Computed values

Calculations on TiNbO4 (titanium niobium oxide) (C2/m, no. 12) with r²SCAN+U and HSE06 yield a static dielectric constant of 19.9.
Calculations on MgSc2SnO6 (magnesium scandium tin oxide) (R3, no. 146) (under an applied pressure of 8 GPa) with DFT-PBEsol yield a static dielectric constant of 13.5.
Calculations on Ba3P4 (barium phosphide) (Fdd2, no. 43) with r²SCAN and r²SCAN+rVV10 yield a static dielectric constant of 16.3.
With DFT (r2SCAN), we obtain for HfPN3 (C2/c, no. 15) a static dielectric constant of 19.2.
With DFT-PBEsol, we obtain for Li2V2Se5S (P1, no. 1) (remark: doubtful: it relaxed to a cell whose proportions differ from the given one's by over 8%) a static dielectric constant of 12.3.
With DFT (r2SCAN), we obtain for CuGaSeS (I2_12_12_1, no. 24) a static dielectric constant of 10.8.
Experimentally, GdScO3 (Pnma) has a static permittivity of 23.8 (capacitance at room temperature). With r²SCAN and HSE06, we obtain for GdScO3 (R-3) a static dielectric constant of 18.3.
Calculations on Y2Te2S (Ibam, no. 72) with r²SCAN and r²SCAN+rVV10 yield a static dielectric constant of 19.8.
Calculations on ZrSnO3 (zirconium tin oxide) (R-3, no. 148) with r²SCAN and r²SCAN+rVV10 yield a static dielectric constant of 15.7.
With DFT (r2SCAN), we obtain for vimsite (CaB2O2(OH)4) a static dielectric constant of 8.3.
Experimentally, ZrSiO4 (I41/amd) has a static permittivity of 12.5 (zircon). Calculations on zircon (ZrSiO4) with DFT (r2SCAN) yield a static dielectric constant of 12.4.
Calculations on SnGeN2 (Ima2) with r²SCAN+D3(BJ) yield a static dielectric constant of 24.8.